Compound & Symmetry & Theory & Mean atomic volume [Å^3/atom] & experiment \\
\hline
cubic CsPbBr₃ & - & SCAN & 41 & volume = 40.45 Å³/atom (diffraction) \\
intermetallic Ag₃Au₅ & Amm2, No. 38 & EAM (force field) & 17 & - \\
strontium scandium oxide Sr₂Sc₂O₅ & C2/m, No. 12 & N12 & 15 & - \\
CeCrSbO6 & P-31c & r2SCAN+U & 13 & - \\